crystal & space group & case & method & result & expt. \\
\hline
Pt$_2$PdSi (platinum palladium silicide) & Cmcm, orthorhombic & - & r2SCAN & solar absorptance α$_s$ (flat surface) 39 %; localised surface plasmon Q factor (−ε$_1$/ε$_2$) for 633 nm light 0.20; spectral reflectance at 633 nm 58 %; light transmittance τ$_v$ of a layer of thickness 10 nm under daylight illumination 26 %; ΔR between polarizations at 633 nm 11 points; mean interband contribution to Im ε between 800 and 2500 nm 30.2 & - \\
Cr-Al compound Cr$_2$Al & I4/mmm, tetragonal & - & r2SCAN & theoretical density 5.42 g/cm^3; energy of cohesion 3.67 eV per atom; D(E$_F$) 0.09 per eV per atom & density = 5.633 g/cm³ (X-ray) \\
AgMnF3 & R-3, rhombohedral & - & r²SCAN+U & volume per atom 14.7 A^3/atom & - \\
MoN (molybdenum nitride) & I4$_1$md, tetragonal & - & r2SCAN & theoretical density 9.08 g/cm^3; energy of cohesion 5.65 eV per atom; D(E$_F$) 0.393 per eV per atom & MoN (hexagonal): density = 9.2 g/cm³ (298 K) \\
carrollite (CuCo$_2$S$_4$) & - & - & r2SCAN & volume per atom 15.0 A^3/atom & volume = 15.14 Å³/atom (diffraction) \\
UO3 & Pnma & - & r2SCAN & theoretical smallest direct gap 2.03 eV & UO3 (P21): band gap = 2.17 eV (experimental value quoted from Idriss) \\
ordered Na$_{0.5}$Li$_{2.5}$Sb & P3m1, trigonal & - & BLYP+D3(BJ) & electron effective mass 0.31 m0 & - \\
CsNaLa2O4 & P21 & - & r²SCAN+rVV10 & magnetic moment per atom 0.00 μ_B/atom & - \\
Nb-W compound NbW & Pm$\bar{3}$m, cubic & - & PBE & volume per atom 17.0 A^3/atom & - \\
HfTe$_2$ (hafnium telluride) & P$\bar{3}$m1, trigonal & freestanding sheet, 4 layers & PBE+D3(BJ) & cleavage energy 0.55 J m⁻² & - \\
PaNiSi & P-3m1 & - & r2SCAN & E$_f$ -0.71 eV per atom & - \\
Hf-Nb-Zn compound Hf$_2$NbZn & Fm$\bar{3}$m, cubic & - & a learned potential, quasi-harmonic to first order, on a structure that the potential relaxed and DFT didn't & α$_L$ (directional avg., 300 K, ML potential) 9.0 ppm/°C; average coefficient of linear thermal expansion between 300 and 1000 K from a machine-learned interatomic potential 9.3 ppm/°C; Grüneisen γ (300 K, ML potential) 1.55; α$_V$ K$_T$ (300 K, ML potential) 3.29 MPa/K; axial thermal expansivity along a at T = 300 K using a machine-learned force field 9.0 ppm/°C; α$_b$ (300 K, MLIP) 9.0 ppm/°C & - \\
Hf-Ni compound Hf$_2$Ni & I4/mcm, tetragonal & - & PBEsol & electrical resistivity at 300 K 114.3 μΩ·cm & - \\
Hf$_2$PI$_2$ & R$\bar{3}$m, rhombohedral & - & optB86b-vdW & E$_f$ -1.05 eV per atom & - \\
NaOH & I4$_1$md, tetragonal & - & r²SCAN+D3 & theoretical density 2.41 g/cm^3; energy relative to competing phases 51 meV per atom & NaOH (Cmcm): density = 2.03 g/cm³ \\
c-BP & - & at 10 GPa & PET-OMAD-S (machine-learned potential) & G$_H$ 141.9 GPa; VRH Young's modulus 343.6 GPa; elastic stiffness coefficient c$_{11}$ 342.9 GPa; elastic stiffness coefficient c$_{12}$ 125.6 GPa; elastic stiffness coefficient c$_{44}$ 169.6 GPa; Poisson's ratio ν$_H$ in the Hill approximation 0.211 & BP (F-43m) at ambient pressure: shear modulus = 136 GPa, Young's modulus = 324 GPa, C44 = 190 GPa (single crystal, picosecond interferometry at room temperature), Poisson's ratio = 0.19; BP (cubic, F-43m) at ambient pressure: C11 = 315 GPa (single crystal, 298 K); BP (zincblende, F-43m) at ambient pressure: C12 = 100 GPa (298 K, Brillouin scattering) \\
RbKS (rubidium potassium sulfide) & Pnma, orthorhombic & - & r²SCAN+rVV10 & theoretical density 2.74 g/cm^3; energy relative to competing phases -22 meV per atom; energy of cohesion 2.88 eV per atom & - \\
La$_4$Cr$_3$Ru$_3$O$_{18}$ (lanthanum chromium ruthenium oxide) & P$\bar{3}$, trigonal & - & r2SCAN & magnetic moment per atom 0.00 μ_B/atom & - \\
CsYHfO4 & P-1 & - & r2SCAN & E$_f$ -3.33 eV per atom & - \\
ZnTe & F-43m & - & PBEsol on HSE06 bands with spin–orbit coupling & orientation-averaged electron mobility at 300 K 1420 cm²/(V s); μ$_n$ (∥ stress, 300 K) 1420 cm²/(V s); mean electron mobility transverse to the applied stress at 300 K 1420 cm²/(V s); direction-averaged hole drift mobility at 300 K 168.0 cm²/(V s); hole mobility along the stress direction at 300 K 168.0 cm²/(V s); average μ$_h$ normal to the stress axis at 300 K 168.0 cm²/(V s) & electron mobility = 340 cm²/(V s) (298 K), hole mobility = 0.01 m²/(V s) (300 K, p-type) \\
cubic Li$_2$S & - & - & GW (G0W0@PBEsol) & theoretical minimum direct energy gap 6.007 eV & - \\
zincblende BN & - & -0.5% biaxial strain in the (111) plane & SevenNet-0 (machine-learned potential) & volume per atom 5.9 A^3/atom & unstrained BN (F-43m): volume = 5.91 Å³/atom (diffraction) \\
NaHoTi2O6 & P21/m & - & r²SCAN, of the electrons alone, at long wavelengths & index of refraction 2.380; birefringence Δn 0.161 & - \\
SrAs2 & Pmmn & - & a learned potential, on a structure that the potential relaxed and DFT didn't & MLIP-relaxed volume (no DFT relaxation) 27.39 A^3/atom; energy of formation ΔE$_f$ from a machine-learned interatomic potential at the geometry optimized with that potential rather than DFT -0.789 eV per atom; energy relative to competing phases from a machine-learning potential, on a geometry optimized with the potential but not with DFT 106 meV per atom & - \\